Computed values

Ca2Ni4Ge3Si (P-4m2)
functional: r2SCAN meta-GGA
energy of formation: -0.56 eV per atom

Pd2ThGe2 (#139)
functional: r2SCAN meta-GGA
permittivity at 633 nm (ε1): 2.1
permittivity at 633 nm (ε2): 17

AgRb3Br2 (#139), fixed Cs3AgBr2 cell
functional: HSE06 hybrid DFT
calculated smallest direct gap: 2.214 eV

(100) BiSnAg surface (#107), 8.4 Å thick layer
functional: HISS
remark: doubtful: it includes the strain energy of another functional's geometry
surface energy: 0.48 J/m²

Ga2Se5 (#12)
functional: r²SCAN+rVV10
layer thickness between outermost nuclei: 3.52 Å
layer spacing in the crystal: 6.18 Å
shortest contact between layers: 3.71 Å

PuKBr4 (#12)
functional: r²SCAN+rVV10
hole density of states mass: 21 m_e
effective density of valence states at 300 K: 2.5e+21 per cm³
distance to the next valence band of its spin: 0.02 eV
distance to the valence top of the other spin: 1.50 eV

PdTi2C (#194)
functional: r2SCAN meta-GGA
plasma frequency: 3.81 eV
rms Fermi velocity: 2.88 ×10⁵ m/s
resistivity times mean free path: 10.8 ×10⁻¹⁶ Ω m²
lowest plasma frequency: 3.62 eV
highest plasma frequency: 3.91 eV
resistivity times mean free path along best axis: 10.1 ×10⁻¹⁶ Ω m²

EuHBr (#129)
functional: r2SCAN meta-GGA
elastic constant (C11): 76.7 GPa
elastic constant (C12): 24.4 GPa
elastic constant (C13): 28.4 GPa
elastic constant (C33): 39.6 GPa
elastic constant (C44): 30.1 GPa
elastic constant (C66): 32.9 GPa

Lu4Ba3O9 (#146)
functional: PET-OMat-S (machine-learned potential)
volume: 16.4 Å³ per atom
measured: volume = 16.24 Å³/atom (diffraction)

Tc3MoTi2 (#123)
functional: r2SCAN meta-GGA
width of hyperbolic range: 0.00 eV
mean interband ε2 from 800 to 2500 nm: 35

KHg(BC3N3)(CN) (P21/c)
functional: r2SCAN meta-GGA
field gradient Vzz (K): 2.12 ×10²¹ V/m²
field gradient's asymmetry (K): 0.57
quadrupole coupling size (K): 3.10 MHz
highest NQR line (K): 1.63 MHz

SnCu4Sb (#216), 119Sn Mössbauer resonance
functional: r2SCAN meta-GGA
isomer shift against CaSnO3 or SnO2 (Sn): 2.47 mm/s
quadrupole splitting (Sn): 0.00 mm/s

PtPdRh (#156)
functional: r2SCAN meta-GGA
interband ε2 (3 eV): 13
interband ε2 (5 eV): 4.2

InPd2Au (#123)
functional: OFR2
density of states within about 0.2 eV of the Fermi level: 0.189 states/eV per atom
mean Fermi velocity: 6.213 10⁵ m/s

BeCd4Se5 (#82)
functional: r²SCAN+rVV10
mean electron mass: 0.14 electron masses

pilsenite (Bi4Te3)
functional: PET-OMAD-S (machine-learned potential)
remark: without LO-TO splitting
top optical phonon: 129 cm⁻¹
measured: Bi4Te3 (R-3m): highest zone-centre phonon = 132.2 cm⁻¹ (film, 50 nm, Raman)

Ir4MnLa2P3 (#115)
functional: r2SCAN meta-GGA
largest spin moment within a sphere: 3.33 μB

titanium carbide (100)/NaScO2(10-14) stack
functional: r²SCAN+rVV10
shortest distance across: 2.03 Å
interface dipole: 1.08 eV

V2CaO6 (#12), O 1s
functional: HSE06 hybrid DFT
binding energy from the valence band top: 526.40 eV

Nb3W5 (#115)
functional: r2SCAN meta-GGA
resistivity from phonons at 300 K (in the basal plane): 53.43 μΩ cm
resistivity from phonons at 300 K (along c): 50.08 μΩ cm
electron-phonon coupling constant λ: 0.790
electrons' mean free path at 300 K: 2.777 nm

chalcopyrite SnCdAs2, +1.6% (110) biaxial strain
functional: DFT-LDA
remark: without LO-TO splitting
top optical phonon: 221 cm⁻¹

Ca2NiIrO6 (P21/c)
functional: HSE06 hybrid DFT
sizes of the largest moments within atomic spheres (Ni): 1.69 μB
sizes of the largest moments within atomic spheres (Ir): 1.22 μB
sizes of the largest moments within atomic spheres (O): 0.20 μB

LuHO (#14)
functional: r2SCAN meta-GGA
lattice thermal conductivity in its best direction at 300 K by the Boltzmann equation in r2SCAN: 29.66 W/(m K)

Pd4WTi5 (#123)
functional: r2SCAN meta-GGA
shear modulus: 35.2 GPa
Young's modulus: 98.6 GPa
Poisson ratio: 0.40
density: 8.91 g/cm³
hydrostatic bulk modulus: 163 GPa
universal anisotropy index: 2.1